Simulation summary

Compound  Symmetry  Case  Method  Remark  Result  measured
SrPt2Cd3  P6/mmm  spin-unpolarized  r²SCAN  -  mass density 10.24 g/cm³; crystal binding energy relative to isolated atoms 3.31 eV/atom; total density of states (TDOS) at E_F 0.389 per eV per atom  -
LiPtAl2  Fm-3m  -  GGA-PBE  -  heat of formation -0.8 eV/atom  -
KHf2N3  I4/mmm  -  PBE, averaged at 300 K  -  average hole effective mass 0.592 mₑ  -
YCuS2  Pnma  -  r²SCAN with independent particles and HSE06's gap, where absorption reaches 1 per μm  by direct transitions alone, 0.28 eV above the indirect gap  threshold energy hν for an absorption coefficient of 1 per micron 2.95 eV  -
KCrI3  Pnma  -  GGA-PBE  -  heat of formation -0.7 eV/atom  -
HfNbMo4  C2/m  -  r²SCAN  -  magnetic moment per atom 0.0 μ_B/atom  -
PbLa2S3F2  P4/nmm  -  r²SCAN  -  magnetic moment per atom 0.0 μ_B/atom  -
AuInTe2  Ibam  -  r²SCAN+rVV10  -  modulus of rigidity (G) 13 GPa; Young's modulus (Y) 34 GPa  -
BiOCl  Pnma  -  r²SCAN+rVV10  -  magnetic moment per atom 0.0 μ_B/atom  -
Ti2VS4  C2/m  -  r²SCAN+D4  -  heat of formation -1.6 eV/atom  -
LiMn2FeO6  R3  -  PET-OMat, quasi-harmonic to first order, on a structure that the potential relaxed and DFT didn't  -  mean linear thermal expansivity at 300 K calculated with a machine-learned force field (MLFF) 10.5 ppm/°C; mean α_L (ML potential, 300–1000 K) 12.8 ppm/°C; linear thermal expansion coefficient along the a axis at 300 K from a machine-learning potential 8.5 ppm/°C; linear thermal expansion coefficient along the b axis at 300 K from a machine-learned potential 8.5 ppm/°C  -
thallium monoselenide  R-3m  -  linear response in r²SCAN  -  λ_e-ph 0.45  -
Sr2FeH6  Fm-3m  -  r²SCAN with independent particles and r²SCAN's gap  -  ε_∞ (IPA) 4.28; variation of the optical absorption onset with polarisation 0.00 eV  -
antifluorite sodium selenide  -  -  rSCAN  -  cell volume per atom 26 Å³ per atom  volume = 26.31 Å³/atom (diffraction)
PdAl  P213  -  r²SCAN  -  α_sol (flat surface) 43 %; plasmonic FOM (−Re ε/Im ε) at 633 nm 0.21; reflectivity R(λ = 633 nm) 56 %; luminous transmittance in daylight (10 nm film) 35 %; difference in %R between polarizations (λ = 633 nm) 0 points; middle principal plasma frequency normalised by the highest 1  -
GdNiSn  F-43m  -  r²SCAN  -  heat of formation -0.6 eV/atom  -
silicon diiodide  P-3m1  -  r²SCAN+rVV10  -  m*_DOS,e 0.43 mₑ; minimum directional electron effective mass 0.25 mₑ; electron effective mass in the heaviest direction 1.66 mₑ; interband spacing to the next-higher band at the electron band edge 0.42 eV; m*_DOS,h 4.70 mₑ; hole effective mass in the lightest direction 0.89 mₑ  -
CrPSe  P213  -  GGA-PBE  -  mass density 5.04 g/cm³; E_compound − E_competing phases 134 meV atom⁻¹; crystal binding energy relative to isolated atoms 3.74 eV/atom  -
Zr9Ti  Amm2  -  r²SCAN  -  mass density 6.30 g/cm³; E_compound − E_competing phases 34 meV atom⁻¹; crystal binding energy relative to isolated atoms 5.56 eV/atom; total density of states (TDOS) at E_F 0.79 per eV per atom  -
Te2As2S  C2/m  -1.2% biaxial strain in the (100) plane  DFT-LDA  -  cell volume per atom 24 Å³ per atom  -
zinc-blende GaAs  F-43m  at 3 GPa  WC  -  cell volume per atom 22 Å³ per atom  GaAs (F-43m) at ambient pressure: volume = 22.59 Å³/atom (diffraction)
MoV2  Fd-3m  -  r²SCAN  -  density of states within about 0.2 eV of the Fermi energy 0.558 states/eV per atom; G_VRH 80.96 GPa; polycrystalline Young's modulus (Hill) 216.9 GPa; stiffness matrix element C11 339.9 GPa; stiffness matrix element C12 168.5 GPa; stiffness matrix element C44 77.94 GPa  -
CaMgZr2N4  R3m  -  r²SCAN  -  mass density 4.82 g/cm³; E_compound − E_competing phases 78 meV atom⁻¹; crystal binding energy relative to isolated atoms 5.90 eV/atom  -
AgCuAl  P3m1  -  r²SCAN  -  bulk modulus 116 GPa  -